Sr
Ionization potential: 5.69 eV

Ge
Ionization potential: 7.90 eV

Ca
Ionization potential: 6.11 eV

Pm
Ionization potential: 5.58 eV

Sc
Ionization potential: 6.56 eV

Pd
Ionization potential: 8.34 eV

Sn
Ionization potential: 7.34 eV

Am
Ionization potential: 5.97 eV

P
Ionization potential: 10.49 eV

Pr
Ionization potential: 5.47 eV